Within r2SCAN+rVV10, P63/mmc Sr (0001) grown on P63mc MoN (11-20) is found to have an ideal work of separation of 2.19 J/m2, a smallest cross-interface atomic separation of 2.40 Å and a contact potential difference V_CPD of -1.33 eV. SbPS4 (space group P-1) was studied in AMSET (on r2SCAN's bands), where its electron drift mobility in the photodiode equals 4.4 cm²/Vs and its mobility μp of holes in the photodiode material equals 1.9 cm²/Vs. Within DFT-PBEsol, Ti4VIr3 (space group I4/mmm) is found to have a ΔHf of -0.8 eV atom⁻¹. Within r2SCAN-L, the point defect Rh_{Cu} in α-CuGaO2 (14.3% Rh) (remark: doubtful) is found to have a total magnetic moment per cell of 0.122 μB and a maximum spin magnetic moment on a single atom of 0.086 μB. Within DFT-r2SCAN, cubic Laves phase YAl2 (110) (terminated by half a plane of Al, with YAl beneath) is found to have a direction-averaged surface stress (tensile positive) of 0.8 N/m. NiCr2GeO6 (space group R3) (at 300 K) was studied in r2SCAN+U, where its Λ_median of heat-carrying phonons equals 110 nm, its median speed of heat-carrying phonons equals 4.3 km/s and its median phonon scattering time for heat-carrying modes equals 21 ps. C6H6AgClN4O4 (space group P-1) was studied in r2SCAN+rVV10, where its ΔHf equals 0.0 eV atom⁻¹. Within DFT-r2SCAN, Cu5Zn2Ge (space group I4/mmm) is found to have a ΔHf of 0.0 eV atom⁻¹. Within r2SCAN+rVV10, Cs2RbHgCl5 (space group Cmc21) is found to have an occupation n_5p per Cs atom of 6.0, an occupied Cs 5p band centre relative to the VBM of -6.16 eV, an occupation n_4p per Rb atom of 6.0, an occupied Rb 4p band centre relative to the VBM of -8.81 eV, an occupation n_5d per Hg atom of 10 and an occupied Hg 5d band centre relative to the VBM of -5.22 eV. VRh4Al5 (space group P4/mmm) was studied in DFT-r2SCAN, where its 3d-projected local density of states at the Fermi level per eV per vanadium atom equals 1.23, its 4d-projected local density of states at the Fermi level per eV per rhodium atom equals 0.27 and its 3p-projected local density of states at the Fermi level per eV per aluminum atom equals 0.14. Within DFT-r2SCAN, LaSc2Co9 (space group R-3m) is found to have a worst-axis resistivity scaling figure of merit ρ0 × λ of 18.0 ×10⁻¹⁶ Ω m² and a transport spin polarization Pt of 54 %. La4Ni2Pd5 (space group P2/m) was studied in DFT-r2SCAN, where its Re(ε) at 633 nm equals 3.3 and its Im(ε) at 633 nm equals 17. CeCu2Si2 (space group I4/mmm) (at 12 GPa) was studied in MACE-MPA-0 (machine-learned potential), where its volume equals 15 Å3/atom. Measurements on CeCu2Si2 (I4/mmm) at ambient pressure find a volume of 16.59 Å³/atom (198 K, diffraction). Mg11Ti4O16 (space group C2) was studied in r2SCAN+U, where its maximum atomic magnetic moment μ_max equals 0.99 μB, its saturation magnetisation μ_0M_s equals 0.00 T and its lowest energy among non-FM spin configurations, referenced to FM equals -18 meV per magnetic atom. Within r2SCAN with HSE06 band edges, the point defect O_{i} in Y3TaO7 (space group C2221) (in the growth that favours it most) (remark: further charges may be stable) is found to have an energy of formation for net charge +2 with the electron chemical potential at the VBM of 0.32 eV, an energy of formation for net charge 0 with the electron chemical potential at the VBM of 2.00 eV and an energy of formation for net charge -2 with the electron chemical potential at the VBM of 4.67 eV. Within DFT-r2SCAN, Sr2(O2)F2 (001) (space group C2/m) (F-terminated, with Sr beneath) is found to have an outward displacement of the outermost F atoms relative to the slab centre of -0.03 Å. Within r2SCAN+rVV10, MoTiSSe3 (space group Pm) (on the lattice of HfTiSSe3) is found to have a DOS within ~0.2 eV of EF of 0.420 states/eV per atom, a spin polarisation near the Fermi level of 94.61 % and a maximum spin magnetic moment on a single atom of 1.764 μB. C12H14Cu3I3N4S (space group P-1) was studied in r2SCAN+rVV10, where its C45 equals -3.8 GPa, its C46 equals -4.0 GPa and its C56 equals 2.6 GPa. Mg4V2O9 (space group P-3c1) was studied in DFT-r2SCAN, where its highest principal lattice thermal conductivity (LTC) at 300 K from an r2SCAN phonon BTE calculation equals 5.12 W/(m K) and its r2SCAN lattice thermal conductivity to linear CTE ratio κL/α at 300 K equals 0.47 MW/m. A disordered solid solution of Hf2Ge0.75Ga0.25 (space group I4/mcm) was studied in DFT-r2SCAN, where its E_mix equals -8.9 meV/atom, its enthalpic interaction parameter equals -0.142 eV per shared site, its mass per unit volume equals 12.31 g/cm^3 and its relative volume deviation from Vegard's law equals 0.0 %. Sr2Zn3Ga (space group Cm) was studied in DFT-r2SCAN, where its C46 equals 4.9 GPa. LaNiRhP2 (space group P4/nmm) was studied in DFT-r2SCAN, where its computed bandgap energy equals 0.0 eV. Ag4P3Se4 (space group P-1) was studied in DFT-r2SCAN, where its Pugh's ductility index (B/G) equals 2.08, its longitudinal speed of sound equals 3.03 km/s, its S-wave velocity VS equals 1.64 km/s, its average sound velocity equals 1.83 km/s, its Debye temperature (ΘD) equals 190 K and its minimum lattice thermal conductivity κ_min equals 0.43 W/(m K). Within DFT-r2SCAN, CaMnSb3 (space group Pbcm) is found to have an electric field gradient Vzz at Ca of -0.58 ×10²¹ V/m², a ηQ(Ca) of 0.94, a magnitude of the Ca quadrupole coupling constant of 0.570 MHz, a highest-frequency Ca NQR line of 0.111 MHz, an electric field gradient Vzz at Mn of 2.47 ×10²¹ V/m² and a ηQ(Mn) of 0.59. SnMoS2Se2 (space group P-6m2) was studied in optB86b-vdW, where its lowest optical phonon frequency at Γ (imaginary shown as negative) equals 29.83 cm^-1. the Fd-3m Co3O4 (100)/Cmc21 SrBi2Ta2O9 (100) heterointerface was studied in r2SCAN+rVV10 with HSE06 band edges, where its valence-band offset (Co3O4 minus SrBi2Ta2O9) equals 1.07 eV and its conduction-band offset (Co3O4 minus SrBi2Ta2O9) equals 0.531 eV. Fe6Pd5Au (space group Immm) was studied in r2SCAN + SOC, where its orbital moment μL of Au for b-axis magnetisation equals 0.047 μB and its orbital magnetic moment of gold with spins along c equals 0.054 μB. Ag4SnF10 (space group I4/m) was studied in DFT-r2SCAN, where its mean Ag spin moment together with the spin it induces in its surroundings equals 0.50 μB. Within DFT-r2SCAN, HfPN3 (space group C2/c) is found to have an electric field gradient Vzz at P of -4.93 ×10²¹ V/m² and a ηQ(P) of 0.48. cubic NiO (on the r2SCAN+U structure) was studied in B3LYP, where its computed bandgap energy equals 4.4 eV. Experimentally, NiO (Fm-3m) has a band gap of 3.7 eV (rock salt). Positive charge carriers (holes) in MgZn3O4 (space group Pmn21) was studied in HSE06 + SOC, where its highest power factor normalised by the relaxation time at 300 K equals 17 ×10¹⁰ W/(m K² s), its highest power factor normalised by the relaxation time at 600 K equals 40 ×10¹⁰ W/(m K² s) and its highest power factor normalised by the relaxation time at 900 K equals 55 ×10¹⁰ W/(m K² s). Within r2SCAN+rVV10, C5H9ErN2O8 (space group C2221) (remark: 4f levels left out) is found to have a ΔE_hull of 123 meV/atom and a mass per unit volume of 2.61 g/cm^3.